Formula; Space group; System; Theory; Remark; Result; experimental value
CdC2O4·3H2O; #2; -; r2SCAN and r2SCAN+rVV10; -; "high-frequency dielectric constant 2.51; ionic part of the relative permittivity 2.44; refractive index n 1.58; optical anisotropy Δn 0.048; reflectance in the transparent region below the gap 0.051; optical polarizability 11.9 Å³ per formula unit"; -
Ge2 Ni1 Pt3; #72; -; r²SCAN; -; "Ni 3d partial density of states at the Fermi level per eV per Ni atom 0.24; Pt 5d partial density of states at the Fermi level per eV per Pt atom 0.13; Ge 4s partial density of states at the Fermi level per eV per Ge atom 0.043; Ge 4p partial density of states at the Fermi level per eV per Ge atom 0.13"; -
Ca2 La1 Mo1 O6; #14; -; r2SCAN+U; -; molybdenum site moment 0.53 μ_B; -
Se1 Sn4 Te3; #13; -; HSE06; -; calculated energy gap including spin-orbit interaction 0.14 eV; -
La3Ge4; Cmcm; -; r²SCAN; -; formation enthalpy -0.9 eV per atom; -
Rb2SbOF5; I4mm; -; r²SCAN; -; "conduction-band effective mass parallel to the ab plane 0.80 m_e; electron effective mass along [001] 0.74 m_e"; -
Li1 Na1 Rb2 Se2; #115; -; GW (G₀W₀@HSE06); -; calculated minimum vertical band gap 4.279 eV; -
In2 Ni1 Pd1 Ti2 Zn2; #115; on the lattice of Zr2PdNiZn2In2; HSE06; -; min. optical phonon freq. at Γ (imag. as negative) -28.36 cm-1; -
Br1 F4 Fr5; #12; -; r2SCAN+rVV10; -; "convex hull distance ΔE_hull 50 meV atom⁻¹; density ρ 6.56 g/cc; DFT+SOC formation energy -2.616 eV per atom"; -
Nb5 Ru6 Ta1; #65; -; r²SCAN; -; resistivity–mean free path product along the worst axis 9.16 ×10⁻¹⁶ Ω m²; -
amorphous Sb38As24Se33S5; -; -; r2SCAN with HSE06's shift; "a learned potential made the glass; this method failed a lab check: Tauc gap, between like materials"; calculated Tauc band gap 0.916 eV; -
F5 Mn1 Sc1; #15; neutral interstitial Cu atom, 28-atom cell, from the pure elements; GGA-PBEsol; -; energy of formation 2.9 eV; -
GeI2; P63mc; on the lattice of GeAt2; GGA-PBEsol; -; hole eff. mass (directional harmonic avg.) 1.624 m_e; -
Tl3Cd2MnCl9; P-3m1; -; HSE06; -; "calculated lowest direct bandgap 3.48 eV; calculated energy gap including spin-orbit interaction 3.17 eV"; -
Ga1 O3 Si1; #162; electron transport; HSE06 + SOC; -; "max. power factor/τ (T = 300 K) 9.8 ×10¹⁰ W/(m K² s); max. power factor/τ (T = 600 K) 29 ×10¹⁰ W/(m K² s); max. power factor/τ (T = 900 K) 45 ×10¹⁰ W/(m K² s)"; -
Al1 Ru3 Sc2; #65; -; r²SCAN; metallic, and in good metals electrons carry most of the heat; "Wiedemann–Franz electronic thermal conductivity at 300 K 50 W/m·K; ratio of bulk to shear moduli (K/G) 2.48; longitudinal wave speed c_L 5.83 km/s; v_t 2.99 km/s; Debye-averaged speed of sound 3.35 km/s; Debye temp. 402 K; minimal lattice thermal conductivity (k_min) 1.1 W/m·K"; -
Ag1 Al3 Cu1; #107; -; MACE-MPA-0 (machine-learned potential); -; "Hill-averaged shear modulus G_H 16.51 GPa; Young's modulus (Voigt–Reuss–Hill average) 46.73 GPa; C11 132.6 GPa; C12 77.65 GPa; C13 70.64 GPa; C33 127.5 GPa"; -
CH7N9; #14; -; r2SCAN+rVV10; -; formation enthalpy 0.0 eV per atom; -
Sc3SeO2; Immm; -; r²SCAN; -; "density ρ 4.770 g/cc; mean NN distance 2.260 Å; unit cell dimension a 3.326 Å; cell length b 5.079 Å; c 10.13 Å; ⟨d⟩ from the O site to its 6 NNs 2.358 Å"; -
Ir1 Ni1 Pu1; #74; -; r²SCAN; -; "resistivity–mean free path product along the worst axis 16.4 ×10⁻¹⁶ Ω m²; transport spin polarization P_t -27 %"; -
O25 P1 Ta9; #82; -; r2SCAN with independent particles and HSE06's gap, at 589 nm; -; "optical birefringence at λ = 589 nm (provided ħω is below the direct bandgap) 0.052; n at 589 nm (for ħω < direct E_g) 2.09"; -
Ag1 Cu2 Pd2 Y1; #44; -; r²SCAN; -; "plasma frequency ω_p 4.15 eV; Fermi velocity v_F (rms) 6.39 ×10⁵ m/s; product of electrical resistivity ρ and carrier mean free path λ 19.1 ×10⁻¹⁶ Ω m²; lowest free-carrier plasma energy 3.70 eV; highest plasma frequency ω_p in any direction 4.42 eV; resistivity × MFP along the best axis 17.2 ×10⁻¹⁶ Ω m²"; -
niobium(V) chloride; #14; -; r2SCAN+rVV10; -; calculated lowest direct bandgap 2.59 eV; NbCl5 (C2/m): band gap = 2.7 eV
L12 FePd3; -; -; r²SCAN; -; bulk modulus K 187 GPa; bulk modulus = 183 GPa (atomically ordered cubic (Cu3Au type), high-pressure powder neutron diffraction)
I-42d ZnSnP2(110) on I-42d AgInS2(110); -; -; r2SCAN+rVV10; -; "ideal work of separation 1.52 J/m²; closest atomic contact across the interface 2.42 Å; interface dipole energy -0.20 eV"; -
K3Dy2YTe6; C2/m; -; r2SCAN+rVV10 shifted to the HSE06 gap; -; "RI (λ = 589 nm, ⊥ ab plane) 2.57; real part of the refractive index for E ∥ b at 589 nm 2.86; refractive index at 589 nm for light polarized along a 2.86"; -
Ag1 Ni1 Zn2; #123; -; r²SCAN; -; nickel site moment 0.26 μ_B; -
HoPtSb; F-43m; -; r2SCAN + SOC; The undoped crystal's own electrons and holes change the coefficient by 10 μV/K or more up to 10¹⁹ per cm³ at 600 K and up to 10¹⁹ at 900 K, and the second set's often at heavier doping and lower temperature too. Those values hang on the gap, and on giving electrons and holes the same relaxation time. In the DFT code and without spin-orbit coupling, HSE06 gives these bands a gap of 0.74 eV; "intrinsic S at T = 300 K (DOS scattering model) -241 uV/K; intrinsic S at T = 600 K (DOS scattering model) -136 uV/K; intrinsic S at T = 900 K (DOS scattering model) -97 uV/K"; -
Ba10 Cu5 O17; #2; -; r²SCAN; -; formation enthalpy -2.1 eV per atom; -
Cu4 Ge4 Ho3; #71; -; r²SCAN; -; "reflectivity (450 nm) 47 %; reflectivity (550 nm) 44 %; reflectivity (633 nm) 48 %; reflectivity (650 nm) 49 %"; -
KBe2GaF8; C2/m; -; r²SCAN; -; "density of states effective mass for electrons 0.75 m_e; 300 K effective density of conduction-band states N_C 1.6e+19 cm^-3; splitting between the lowest and second-lowest conduction bands 2.49 eV; effective mass of holes 12 m_e; valence band DOS mass 17 m_e; valence-band effective DOS at 300 K 1.8e+21 cm^-3"; -
SnS2O6; P-3m1; -; optB88-vdW; -; CBM effective mass 1.19 m_e; -